First-principles data

r2SCAN gives Au2SbP2 [C2/m] an Au 5d partial density of states at the Fermi level per eV per Au atom of 0.009, a Sb 5s partial density of states at the Fermi level per eV per Sb atom of 0.005, a Sb 5p partial density of states at the Fermi level per eV per Sb atom of 0.015 and a P 3p partial density of states at the Fermi level per eV per P atom of 0.017. r2SCAN, under hydrostatic pressure gives scheelite-type BaMoO4 [I41/a] an incompressibility of 63 GPa. As measured, it has a bulk modulus of 56 GPa (scheelite, high-pressure synchrotron powder X-ray diffraction). r2SCAN+U gives Co2V2O5(SeO3)2 [P2_1/m] a ratio of bulk to shear moduli (K/G) of 1.67, a speed of longitudinal sound waves of 5.23 km s⁻¹, a transverse elastic wave velocity v_t of 3.02 km s⁻¹, a Debye velocity of 3.35 km s⁻¹, a Debye temperature θ_D of 423 K and a κ_min of 1.1 W/(m K). r2SCAN predicts that Zr3MoAl8 [R3m] has a C11 of 257 GPa, a C12 of 65.3 GPa, a C13 of 70.3 GPa, a C33 of 250 GPa, a C44 of 98.8 GPa and a C14 of 4.3 GPa. HSE06 gives silver incorporated on the cadmium sublattice (AgCd) in sphalerite-type cadmium telluride a spin magnetic moment in the 0 charge state of 1 μB and a spin magnetic moment in the -1 charge state of 0 μB. r2SCAN gives CaGe2O5 [Pbam] (remark: without LO-TO splitting) a highest phonon wavenumber at q = 0 (without LO–TO splitting) of 793 cm⁻¹. r2SCAN predicts that MgTiIrGa [F-43m] has a Ti 3d partial density of states at the Fermi level per eV per Ti atom of 0.62, an Ir 5d partial density of states at the Fermi level per eV per Ir atom of 0.36, a Ga 4s partial density of states at the Fermi level per eV per Ga atom of 0.055 and a Ga 4p partial density of states at the Fermi level per eV per Ga atom of 0.080. r2SCAN+rVV10 predicts that P-6m2 MoP(10-11) on P-4m2 CdZnTe2(100) [zincblende (110)] (remark: this method failed a lab check: work of separation) has a W_sep of 1.57 J/m^2. r2SCAN+rVV10 with HSE06 band edges gives lithium incorporated on the cadmium sublattice (LiCd) in Cd4TeSeS2 [I-42m] (defect formation energy minimized over growth conditions) a formation energy E_f of the defect with charge +1 for a Fermi level at the top of the valence band of 1.67 eV, a formation energy E_f of the defect with charge 0 for a Fermi level at the top of the valence band of 1.28 eV and a formation energy E_f of the defect with charge -1 for a Fermi level at the top of the valence band of 1.37 eV. r2SCAN with HSE06 band edges gives S on O's site in Ag2W2O7 [P-1] (site 2i at 0.17 0.51 0.7) a N_unpaired (q = +2) of 0.00, a N_unpaired (q = +1) of 1 and a N_unpaired (q = 0) of 0.00. r2SCAN gives HfTaMn4 [P-3m1] a largest sphere-integrated spin magnetic moment of 3.02 μB. r2SCAN predicts that ScRh3Ga2 [Cmmm] has a C11 of 268 GPa, a C12 of 131 GPa, a C13 of 161 GPa, a C22 of 289 GPa, a C23 of 158 GPa and a C33 of 238 GPa. r2SCAN predicts that K2TiWN4 [I-4] has a directional harmonic mean hole mass ⟨1/m_h*⟩⁻¹ of 0.896 m_e. r2SCAN+rVV10 gives CsRbNaSb [P-3m1] a m* of holes parallel to the (001) plane of 2.8 m_e and a m_h* (∥ c) of 2.8 m_e. r2SCAN gives CTi2 [P-3m1] a lowest q = 0 optical phonon frequency ν_opt (minus sign if imaginary) of 252.5 cm⁻¹. r2SCAN gives Cr2VS4 [C2/m] an elastic shear modulus of 57.8 GPa, a modulus of elasticity of 140 GPa, a Poisson's coefficient ν of 0.21, a volumetric mass density of 4.01 g/cm3, an inverse volume compressibility of 80.1 GPa and a universal anisotropy of 0.19.